Sn2(PO4)2(SO4) in Cc, no. 9 was studied in HSE06, where its calculated energy band gap equals 5.29 eV.

BiCuOSe in P4/nmm was studied in r2SCAN0, where its calculated energy band gap equals 2.00 eV. Experimentally, BiCuOSe (P4/nmm) has a band gap of 0.8 eV (ZrSiCuAs type, approximate).

Within HSE03, Cu2ZnPbSe4 in I-42m is found to have a calculated energy band gap of 0.00 eV.

Within HSE06, beta-NaFeO2-type MgSnN2 is found to have a calculated energy band gap of 2.27 eV. Measurements on MgSnN2 (alloy, Fm-3m) find a band gap of 2.3 eV.

Within HSE06, Na2MgHfO4 in P2/m, no. 10 is found to have a calculated energy band gap of 5.70 eV.

Within BEEF-vdW, the (111) surface of Rb2PdF6 in Fm-3m (4.9 Å film) is found to have a calculated energy band gap of 2.57 eV.

Within r²SCAN, orthorhombic SrSnO3 in Pnma is found to have a calculated energy band gap of 2.62 eV. In the lab, SrSnO3 (Pnma) shows a band gap of 4.1 eV.

Ti4W3Al in Pmmm was studied in PBEsol, where its calculated energy band gap equals 0.00 eV.

Within G0W0 with spin-orbit coupling, AgHg2BSe4 in I-4, no. 82 is found to have a calculated energy band gap of 0.39 eV.

Sr3CaI8 in R-3m, no. 166 was studied in HSE06, where its calculated energy band gap equals 4.50 eV.

Sn3As8 in I213 (start: HSE06) was studied in GW (G₀W₀@HSE06), where its calculated energy band gap equals 2.65 eV.

Au2Pb3 in P6_3/mmc, no. 194 ((0001)-plane biaxial strain: +0.5%) was studied in HSE06, where its calculated energy band gap equals 0.00 eV.

Within HSE06, Gd2Sc2BI5 in C2/m is found to have a calculated energy band gap of 0.29 eV.

Within r2SCAN+U, Fe2GeO5 in P-1, no. 2 is found to have a calculated energy band gap of 2.00 eV.

BaMnAsF in P4/nmm, no. 129 was studied in HSE06, where its calculated energy band gap equals 1.87 eV.

TaWMo2S8 in Cm, no. 8 was studied in LDA, where its calculated energy band gap equals 0.00 eV.

Sr4N2BrCl in P2/m was studied in r²SCAN, where its calculated energy band gap equals 2.22 eV.

Within HSE06, CaMgGe in F-43m, no. 216 is found to have a calculated energy band gap of 1.09 eV.

Within HSE06, Sr2BiSbO6 in P21/c is found to have a calculated energy band gap of 3.19 eV.

Rb3K3Hg3Te2Se in Imm2 (at 4 GPa) was studied in TASK, where its calculated energy band gap equals 3.21 eV.

AlB2PAs2 in Imm2, no. 44 (under 5 GPa pressure) was studied in PBEsol+D3, where its calculated energy band gap equals 0.44 eV.

Within HSE06, MgMnGaO4 in P4_122, no. 91 is found to have a calculated energy band gap of 3.24 eV.

Pb4PBiO in I4mm, no. 107 (at the lattice parameters of Ba4PBiO) was studied in HSE06, where its calculated energy band gap equals 0.42 eV.

Within GAM, Ag2ZnIn (100) in I4/mmm, no. 139 (6.2 Å thin film) is found to have a calculated energy band gap of 0.00 eV.

LiCuO in I4/mmm, no. 139 was studied in r²SCAN, where its calculated energy band gap equals 1.49 eV.

Ca12Al14O33 in I-4, no. 82 (with r2SCAN cell and atomic positions) was studied in G₀W₀@HSE06, where its calculated energy band gap equals 4.31 eV. In the lab, Ca12Al14O33 (C12A7 cage structure, I-43d) shows an optical gap of 5.0 eV (approximate value).

Al6N5Sb in R3, no. 146 was studied in HSE06, where its calculated energy band gap equals 2.24 eV.

LiHg2InS4 in I-4 was studied in DD-r2SCANH with spin-orbit coupling, where its calculated energy band gap equals 2.19 eV.

Within HSE06, Na6CrO4(O2)2 in P2_1/m, no. 11 is found to have a calculated energy band gap of 1.44 eV.

Within HSE12s+SOC, ZrTi2Nb6 (100) in C2/m, no. 12 (9.6 Å thin film) is found to have a calculated energy band gap of 0.00 eV.

La2CuTi3O10 in I-4m2, no. 119 was studied in r2SCAN+U, where its calculated energy band gap equals 2.00 eV.

Rh3Pt3Zn2 in Pmmm, no. 47 was studied in r²SCAN, where its calculated energy band gap equals 0.00 eV.